Simulation summary

C₁₄H₁₁ClF₃N (P1̄); r2SCAN+rVV10; H–N nearest-neighbor distance: 1.03 angstrom; C–H nearest-neighbor distance: 1.08 angstrom; first-neighbor distance r(C–C): 1.35 angstrom; C–F nearest-neighbor distance: 1.35 angstrom; H–Cl nearest-neighbor distance: 2.32 angstrom
NiPNO₅ (Pmn2₁); HSE06; clamped-ion dielectric permittivity ε(∞): 2.77; n: 1.66; optical birefringence: 0.118; normal-incidence reflectance below the band gap: 0.062; αe: 9.79 Å³ per formula unit
Zn2GaO2N (Cmc21), O on N's site; DD-RSH-CAM; (0/+) thermodynamic transition level above the valence band edge: 3.50 eV; donor ionization energy (0/+): 0.03 eV
Y₂Ni₄GaGe₃ (P4̄m2); r²SCAN; mean atomic volume: 15.8 Å³/atom
Au₂CuIn (P4/mmm), constrained to the Ni₂CuIn lattice; PBEsol+SOC; calculated band gap: 0.00 eV
Nb₃Cr₂Mo₄ (P3̄m1); MACE-MPA-0 (machine-learned potential); ΔHf: 0.04 eV atom⁻¹
PdCrSnO₆ (P4₂nm), 119Sn nuclear gamma resonance (NGR) spectrum; r²SCAN; chemical isomer shift of tin relative to SnO₂ or CaSnO₃: 0.15 mm/s; Mössbauer quadrupole splitting of tin: -0.54 mm/s; main component Vzz of the EFG tensor at Sn: 6.26 ×10²¹ V/m²; EFG asymmetry parameter η at the Sn site: 0.51
PdMg (R-3m); PET-OMAD-S (machine-learned potential); mean atomic volume: 15.5 Å³/atom [experiment: PdMg (Pm-3m): volume 15.19 Å³/atom (diffraction)]
amorphous Ge₀.₃₆Te₀.₂₈Se₀.₃₆; r²SCAN (remark: a learned potential made the glass); ε(0): 15.940
Nb3Mo3Si2 (R32); r²SCAN; spectral reflectance R(λ) at 450 nm: 57 %; spectral reflectance R(λ) at 550 nm: 59 %; spectral reflectance R(λ) at 633 nm: 57 %; spectral reflectance R(λ) at 650 nm: 57 %
Mn₂CoSn (Imm2), Hf as a dilute alloying solute; r²SCAN (remark: it replaces Co); ΔH_soln (at solute saturation): 0.34 eV; volume change: 13.0 Å³ per solute atom; magnetic moment of the solute atom: 0.4 Bohr magnetons
MnCr(PO₄)₂ (P2₁/m); HSE06; calculated band gap: 2.99 eV